Calculated properties

* Li2BaBe4O6 [P4/ncc], at T = 600 K: DFT-r2SCAN lattice thermal conductivity (a) 3.1 W/(m K), lattice thermal conductivity (b) 3.1 W/(m K), lattice thermal conductivity (c) 2.9 W/(m K)
* β-GaN: DFT-HSE06 volume 11.4 Å³ per atom; vs experimental value: GaN (P63mc): volume 11.52 Å³/atom (diffraction)
* LaTiPd6 [P4/mmm]: DFT-r2SCAN volume 16.6 Å³ per atom
* RbKSeS [P3m1]: r2SCAN+rVV10 quadrupole coupling size (S) 46.1 MHz, highest NQR line (S) 23.1 MHz
* FePTe [P2_1/c]: r2SCAN with spin–orbit coupling (remark: The undoped crystal's own electrons and holes change the coefficient by 10 μV/K or more up to 10¹⁹ per cm³ at 900 K, and the second set's often at heavier doping and lower temperature too. Those values, of which some even have their sign reversed, hang on the gap, and on giving electrons and holes the same relaxation time. r2SCAN usually makes a gap too narrow) undoped Seebeck coefficient (600 K) -310 μV/K, undoped Seebeck coefficient (900 K) -306 μV/K
* Ca2BiF [P2_1/c], 1s core orbital of fluorine: DFT-HSE06 binding energy from the valence band top 684.90 eV
* SrPd3B [I4mm]: DFT-r2SCAN reflectance (450 nm) 50 %, reflectance (550 nm) 53 %, reflectance (633 nm) 50 %, reflectance (650 nm) 50 %
* K2CaVCl6 [Fm-3m]: r2SCAN+U+rVV10 electron density of states mass 4.0 m_e, effective density of conduction states at 300 K 2e+20 per cm³, distance to the next conduction band of its spin 0.01 eV, hole mass 4.7 m_e, hole density of states mass 5.2 m_e, effective density of valence states at 300 K 3e+20 per cm³
* CoAlSi [P2_1/m], (100) facet, terminated by Si over Al: DFT-r2SCAN tensile surface stress averaged over directions 1.1 N/m
* HfZr2Au [P4/mmm]: DFT-r2SCAN mean Bader basin volume (Hf) 21.8 Å³, mean Bader basin volume (Zr) 19.1 Å³, mean Bader basin volume (Au) 25.1 Å³
* ZnP2 [P4_2/ncm]: r2SCAN+rVV10 density 3.66 g/cm³, cohesive energy 2.98 eV/atom, states at Fermi level 0.312 per eV per atom; vs experimental value: ZnP2 (phase not stated): density 3.51 g/cm³
* K2NaYCl6 [R-3]: HSE06+BSE binding energy of the lowest direct exciton 2.029 eV, energy of the lowest bright exciton 5.011 eV, onset of strong absorption (10 per μm) 4.952 eV, reflectance at 589 nm 7.583 %, refractive index at 589 nm 1.760
* kapellasite (Cu3Zn(OH)6Cl2): r2SCAN+U+rVV10 field gradient Vzz (Cu) -15.1 ×10²¹ V/m², field gradient's asymmetry (Cu) 0.12, quadrupole coupling size (Cu) 80.1 MHz, highest NQR line (Cu) 40.1 MHz, field gradient Vzz (Zn) 4.22 ×10²¹ V/m², field gradient's asymmetry (Zn) 0.00
* Ca6N2Te3 [R-3c]: r2SCAN and r2SCAN+rVV10 highest polar longitudinal frequency 526 cm-1
* Ce2PuS6 [Immm]: DFT-r2SCAN largest spin moment within a sphere 4.10 μB
* Zn4P6N12Se [I-43m]: DFT-r2SCAN elastic constant (C11) 254 GPa, elastic constant (C12) 122 GPa, elastic constant (C44) 102 GPa
* RbYSe2 [R-3m]: r2SCAN+rVV10 shifted to the HSE06 gap refractive index at long wavelengths 2.24, electronic permittivity 5.03, refractive index at 589 nm 2.37, birefringence at long wavelengths 0.094, birefringence at 589 nm 0.129, Abbe number 12
* VSe2, sheet: HISS ionization energy 6.49 eV
* Zn4P6ON12 [I-43m]: DFT-r2SCAN strongest infrared line 1028 cm-1, strongest infrared line's intensity 11621 km/mol, total infrared intensity 26772 km/mol, highest polar longitudinal frequency 1156 cm-1
* MgAgSb [Pnma]: DFT-r2SCAN volume 22.4 Å³ per atom; vs experimental value: MgAgSb (I-4c2): volume 22.27 Å³/atom (diffraction)
* Zr10Ga3Sb3 [P-62m], (0001) facet: the study of adsorption in HSE06 (starting from r2SCAN's structures) (remark: on one of two sides that nearly tie) adsorption energy of H by HSE06 -1.709 eV
* In2Ti2O7 [C2/m], -1% (001) biaxial strain: DFT-HSE06 lowest optical phonon at the zone centre (negative if imaginary) 108.7 cm⁻¹
* Cs2La2HfSe6 [C2/m]: r2SCAN+rVV10 field gradient Vzz (Cs) -10.3 ×10²¹ V/m², field gradient's asymmetry (Cs) 0.23, quadrupole coupling size (Cs) 0.858 MHz, highest NQR line (Cs) 0.183 MHz, field gradient Vzz (La) 5.25 ×10²¹ V/m², field gradient's asymmetry (La) 0.02
* Bi14Mo5O36 [C2], point defect Sn_Bi, Wyckoff 4c, x = 0.24, y = 0.0, z = 0.81: r2SCAN with HSE06 band edges zero phonon line (electron capture at charge 0) 2.00 eV, relaxation energy (electron capture at charge 0) 1.11 eV, mean phonon energy (electron capture at charge 0) 47 meV, classical barrier to nonradiative capture (electron capture at charge 0) 0.18 eV, emission peak if radiative (electron capture at charge 0) 0.89 eV, emission width at 300 K (electron capture at charge 0) 0.63 eV
* FeAl [P2_1/m]: DFT-r2SCAN plasma frequency 2.82 eV, rms Fermi velocity 2.68 ×10⁵ m/s, resistivity times mean free path 17.9 ×10⁻¹⁶ Ω m², lowest plasma frequency 2.01 eV, highest plasma frequency 3.55 eV, resistivity times mean free path along best axis 11.9 ×10⁻¹⁶ Ω m²
* ScMg2Ga6 [P6/mmm]: DFT-r2SCAN (remark: metallic, and in good metals electrons carry most of the heat) bulk over shear modulus 2.85, longitudinal sound speed 4.39 km/s, transverse sound speed 2.15 km/s, mean sound speed 2.41 km/s, Debye temperature 275 K, minimum lattice thermal conductivity 0.71 W/(m K)
* Y2Th4SnSe12 [P-31m]: r2SCAN+rVV10 density 5.91 g/cm³, energy above competing phases 121 meV/atom, cohesive energy 5.48 eV/atom
* La3Ru2NiSn3 [P-62m]: DFT-r2SCAN volume 22.5 Å³ per atom
* TaIrSn [F-43m]: PET-OMat-S (machine-learned potential) lowest optical phonon at the zone centre (negative if imaginary) 155.3 cm⁻¹
* AgMg2GaS4 [I-42m], at 300 K: DFT-r2SCAN lattice thermal conductivity within one 100 nm grain (a) 2.3 W/(m K), lattice thermal conductivity within one 100 nm grain (b) 2.3 W/(m K), lattice thermal conductivity within one 100 nm grain (c) 1.8 W/(m K)
* Ag2CuFeO4 [P2/m]: r2SCAN+U computed least direct gap 0.48 eV
* La2O(CN2)2 [C2/c], electrons as charge carriers: r2SCAN with spin–orbit coupling highest power factor over relaxation time (300 K) 11 ×10¹⁰ W/(m K² s), highest power factor over relaxation time (600 K) 21 ×10¹⁰ W/(m K² s), highest power factor over relaxation time (900 K) 24 ×10¹⁰ W/(m K² s)